{"compound": "L12 CrPt3", "space_group": "Pm-3m", "method": "HSE06", "average DOS within approximately ±0.4 eV of the Fermi level [states/eV per atom]": 0.786, "spin polarization P close to the Fermi level [%]": 56.88, "maximum spin magnetic moment on a single atom [μB]": 3.422, "measured": "ordered moment = 2.88 μB (for Cr, polarized neutron diffraction)"}